{"formula": "monoclinic NiPS3", "sg": "#12", "xc": "rev-vdW-DF2", "spin moment at the Ni site [Bohr magnetons]": 1.08, "experiment": "ordered moment 1.05 μB (monoclinic layered honeycomb, for Ni, quoted from earlier experiment)"}
{"formula": "monoclinic Li3NiCoMnO6", "sg": "#5", "xc": "HSE06+D3", "spin moment at the Ni site [Bohr magnetons]": 1.67, "spin moment at the Mn site [Bohr magnetons]": 2.62}